Computed values

BiTlS2 [R-3m]
functional: DFT-PBEsol
B0: 48 GPa
expt.: bulk modulus 37.65 GPa (powder, equation of state under pressure)

BAlN2 [P3m1]
functional: DFT-PBEsol
B0: 252 GPa